First-principles data

Formula, Space group, Case, Method, Result, lab value
VPtNi, Imm2, -, DFT (PBE), lowest zone-centre optic mode frequency (negative when imaginary) 144.6 cm⁻¹, -
CaSn2Sb2, P-3m1, -, DFT (PBEsol), lowest zone-centre optic mode frequency (negative when imaginary) 33.84 cm⁻¹, -
hexagonal NbB2, -, "+2% biaxial strain in the (11-20) plane, other dimensions held", DFT (PBEsol), lowest zone-centre optic mode frequency (negative when imaginary) 388.2 cm⁻¹; total EPC strength λ 0.771; electronic mean free path at room temperature 6.211 nm, "unstrained NbB2 (P6/mmm): electron–phonon coupling constant 0.36 (polycrystal, by McMillan's formula, McMillan formula from calorimetric Tc and Debye temperature)"
TiVSiGe, Cmm2, -, PET-OMAD-S (machine-learned potential), lowest zone-centre optic mode frequency (negative when imaginary) -34.84 cm⁻¹, -
WCo2Al, P4/mmm, -, DFT (PBEsol), lowest zone-centre optic mode frequency (negative when imaginary) 156.7 cm⁻¹; phonon-limited basal-plane resistivity at room temperature 11.13 uOhm cm; phonon-induced electrical resistivity in the c direction at room temperature 7.083 uOhm cm; electronic mean free path at room temperature 16.23 nm, -
Mg2Si, Fm-3m, -, DFT (PBEsol), lowest zone-centre optic mode frequency (negative when imaginary) 260.6 cm⁻¹; mean κ_lat (T = 300 K) 10.48 W/m-K; average lattice thermal conductivity of the isotopically pure crystal at room temperature 11.12 W/m-K, thermal conductivity 7.91 W/(m K)
B2 TiRu, -, "+1% biaxial strain in the (001) plane, other dimensions held", MACE-MPA-0 (machine-learned potential), lowest zone-centre optic mode frequency (negative when imaginary) 197.6 cm⁻¹, -
rock-salt TaC, Fm-3m, +1% biaxial strain in the (001) plane, DFT (PBEsol), lowest zone-centre optic mode frequency (negative when imaginary) 529.7 cm⁻¹; phonon-limited basal-plane resistivity at room temperature 17.83 uOhm cm; phonon-induced electrical resistivity in the c direction at room temperature 14.95 uOhm cm; total EPC strength λ 0.820; electronic mean free path at room temperature 4.303 nm, "unstrained TaC (Fm-3m): electron–phonon coupling constant 0.62; unstrained TaC (cubic (A1), Fm-3m): resistivity 25 μΩ cm; unstrained TaC (fcc, Fm-3m): resistivity 30 μΩ cm (293 K)"
γ-TiAl, P4/mmm, -3% biaxial strain in the (001) plane, EAM (force field), lowest zone-centre optic mode frequency (negative when imaginary) 269.8 cm⁻¹, -
alpha-Pt2Si, -, at 3 GPa, DFT (PBEsol), lowest zone-centre optic mode frequency (negative when imaginary) 141.8 cm⁻¹; phonon-limited basal-plane resistivity at room temperature 4.529 uOhm cm; phonon-induced electrical resistivity in the c direction at room temperature 3.375 uOhm cm; total EPC strength λ 0.261; electronic mean free path at room temperature 37.26 nm, "Pt2Si (I4/mmm): resistivity 35.2 μΩ cm (film, 295 K, four-point probe)"
VZrC2, P-6m2, -, DFT (PBEsol), lowest zone-centre optic mode frequency (negative when imaginary) 271.7 cm⁻¹; phonon-limited basal-plane resistivity at room temperature 46.58 uOhm cm; phonon-induced electrical resistivity in the c direction at room temperature 11.03 uOhm cm; total EPC strength λ 0.301; electronic mean free path at room temperature 7.786 nm, -
fluorite-type CoSi2, Fm-3m, -1% uniaxial strain along [110], DFT (PBEsol), lowest zone-centre optic mode frequency (negative when imaginary) 335.8 cm⁻¹; total EPC strength λ 0.377; electronic mean free path at room temperature 10.86 nm, -
NaNCO, R3m, -, DFT (PBEsol), lowest zone-centre optic mode frequency (negative when imaginary) 116.8 cm⁻¹, -
Hf2VN3, P-3m1, -, PET-MAD-S 1.6 (machine-learned potential), lowest zone-centre optic mode frequency (negative when imaginary) 99.61 cm⁻¹, -
KNO3, R3m, at 8 GPa, DFT (PBEsol), lowest zone-centre optic mode frequency (negative when imaginary) 173.3 cm⁻¹; mean κ_lat (T = 300 K) 2.388 W/m-K; κ_ph(300 K) perpendicular to the c axis 2.734 W/m-K; average lattice thermal conductivity of the isotopically pure crystal at room temperature 2.389 W/m-K, "KNO3 (Pnma) at ambient pressure: thermal conductivity 2.1 W/(m K) (polycrystal, 273 K, pressed at 8000 atm); KNO3 (orthorhombic, Pnma) at ambient pressure: thermal conductivity 2.1 W/(m K) (polycrystal, 298 K)"
ordered AlP0.5As0.5, R-3m, -, DFT (PBEsol), lowest zone-centre optic mode frequency (negative when imaginary) 138.3 cm⁻¹, -
SnP3, R-3m, -, DFT (PBEsol), lowest zone-centre optic mode frequency (negative when imaginary) 65.91 cm⁻¹, -
ScInAlN3, P3m1, -, DFT (PBEsol), lowest zone-centre optic mode frequency (negative when imaginary) 131.4 cm⁻¹; mean clamped-ion dielectric constant 8.195; static refractive index n(0) averaged over directions 2.863; optical birefringence (extraordinary minus ordinary) 0.000, -
TaWMoC2, R3m, -, DFT (r2SCAN), lowest zone-centre optic mode frequency (negative when imaginary) 84.02 cm⁻¹, -
BeZnS2, P-4m2, -, DFT (PBEsol), lowest zone-centre optic mode frequency (negative when imaginary) 142.4 cm⁻¹; mean clamped-ion dielectric constant 5.737; mean κ_lat (T = 300 K) 29.91 W/m-K; κ_ph(300 K) perpendicular to the c axis 33.30 W/m-K; c-axis κ_lat at room temperature 23.13 W/m-K; average lattice thermal conductivity of the isotopically pure crystal at room temperature 33.27 W/m-K, -
GaAlO3, R3m, +0.5% biaxial strain in the (0001) plane, rev-vdW-DF2, lowest zone-centre optic mode frequency (negative when imaginary) 119.4 cm⁻¹, -
CuAu-ordered Ga0.5Al0.5N, -, -, DFT (PBE), lowest zone-centre optic mode frequency (negative when imaginary) 243.7 cm⁻¹, -
HfTi2MoSi8, Pm, -, PET-OMAD-S (machine-learned potential), lowest zone-centre optic mode frequency (negative when imaginary) 119.0 cm⁻¹, -
YNiSb, F-43m, at 3 GPa, DFT (PBEsol), lowest zone-centre optic mode frequency (negative when imaginary) 183.0 cm⁻¹; mean clamped-ion dielectric constant 17.98; mean κ_lat (T = 300 K) 11.26 W/m-K; average lattice thermal conductivity of the isotopically pure crystal at room temperature 11.59 W/m-K; static refractive index n(0) averaged over directions 4.240; optical birefringence (extraordinary minus ordinary) 0.000, "YNiSb (F-43m) at ambient pressure: thermal conductivity 2.3 W/(m K) (300 K, lattice part)"
InAlO3, R3m, -, MACE-MPA-0 (machine-learned potential), lowest zone-centre optic mode frequency (negative when imaginary) 175.8 cm⁻¹, -
Ti2CuAl, P4/mmm, -, DFT (r2SCAN), lowest zone-centre optic mode frequency (negative when imaginary) 157.2 cm⁻¹, -
cubic Laves phase YAl2, -, -, DFT (PBE), lowest zone-centre optic mode frequency (negative when imaginary) 154.5 cm⁻¹, -
NaIn, Fd-3m, +1.2% biaxial strain in the (001) plane, MACE-MPA-0 (machine-learned potential), lowest zone-centre optic mode frequency (negative when imaginary) 89.19 cm⁻¹, -
InAl3N4, P3m1, -, DFT (PBEsol), lowest zone-centre optic mode frequency (negative when imaginary) 93.96 cm⁻¹; mean κ_lat (T = 300 K) 92.53 W/m-K; κ_ph(300 K) perpendicular to the c axis 119.5 W/m-K; c-axis κ_lat at room temperature 38.59 W/m-K; average lattice thermal conductivity of the isotopically pure crystal at room temperature 93.05 W/m-K, -
RhSe2, P4_2/mnm, -, DFT (PBE), lowest zone-centre optic mode frequency (negative when imaginary) -97.51 cm⁻¹, -
YGa2, P6/mmm, -0.75% biaxial strain in the (11-20) plane, DFT (PBEsol), lowest zone-centre optic mode frequency (negative when imaginary) 37.42 cm⁻¹, -
wurtzite ZnO, P63mc, +0.75% uniaxial strain along [0001], DFT (PBEsol), lowest zone-centre optic mode frequency (negative when imaginary) 87.46 cm⁻¹, -